Simulation summary

cubic HfIr3 (space group Pm-3m, no. 221)
functional: r2SCAN
ρ(300 K): 11 μΩ-cm

cubic gold(I) sulfide (space group Pn-3m, no. 224)
functional: r2SCAN
V/N: 24 Å3/atom
observed: volume = 21.09 Å³/atom (diffraction)

tetragonal RbMnCrTe2 (space group I-4m2, no. 119)
functional: r2SCAN
enthalpy of formation: -0.8 eV/atom

hexagonal LaAuCd(10-11) (space group P-62m, no. 189)
functional: r2SCAN
surface energy: 1.0 J/m2

Na3FeO2 (space group C2/m)
functional: r2SCAN
mass per unit volume: 2.29 g/cm^3
energy above the convex hull of competing phases: 232 meV per atom
energy of cohesion: 3.36 eV/atom
density of states at the Fermi energy: 0.20 per eV per atom

monoclinic Rb(HF)F·H2O (space group Pc, no. 7)
functional: r²SCAN+rVV10
mass per unit volume: 2.96 g/cm^3
energy above the convex hull of competing phases: 30 meV per atom
energy of cohesion: 3.61 eV/atom

rock-salt SrTe (space group Fm-3m), +1.6% biaxial strain in the (001) plane
functional: WC
computed smallest valence-to-conduction band gap at the same k-point: 2.364 eV
observed: unstrained SrTe (Fm-3m): smallest direct gap = 3.6 eV (optical spectroscopy)

monoclinic mercury(II) metavanadate (space group C2/m, no. 12)
functional: r²SCAN+D4
mass per unit volume: 6.03 g/cm^3
energy above the convex hull of competing phases: -15 meV per atom

trigonal MgZnSe2 (space group P3m1, no. 156), under uniaxial strain of +1.5% in the [11-20] direction
functional: PBE
static dielectric constant ε0: 9

orthorhombic silicon diselenide, neutral silicon-site vacancy (V_Si), 36-atom supercell, Si-rich conditions
functional: PBE+D3(BJ)
formation energy E_f: 3.5 eV

orthorhombic CaTi3Bi4 (space group Fmmm, no. 69)
functional: r2SCAN
magnetic moment per atom: 0.0 μ_B/atom

tetragonal TiRuAgGa (space group I-4m2, no. 119)
functional: PET-MAD-S 1.6 (machine-learned potential)
enthalpy of formation: -0.2 eV/atom

monoclinic LiAs2PO7 (space group P21, no. 4)
functional: r2SCAN
energy above the convex hull of competing phases: 44 meV per atom

hexagonal La3CuSnSe7 (space group P63, no. 173)
functional: r2SCAN
magnetic moment per atom: 0.0 μ_B/atom

monoclinic ZrTe2Br2 (space group C2/m, no. 12)
functional: r²SCAN with spin-orbit coupling
r2SCAN spin splitting at the valence band maximum: 0.000 meV
Rashba parameter at the VBM (r2SCAN): 0.00 eV Å
r²SCAN spin-splitting energy ΔE at the CBM: 0.000 meV
Rashba coupling strength αR at the bottom of the conduction band in r2SCAN: 0.00 eV Å
valence-band-edge valley splitting calculated with r²SCAN: 0.000 meV

tetragonal Fe6Co9Cu (space group P4/mmm, no. 123)
functional: r2SCAN
energy above the convex hull of competing phases: 39 meV per atom
density of states at the Fermi energy: 0.37 per eV per atom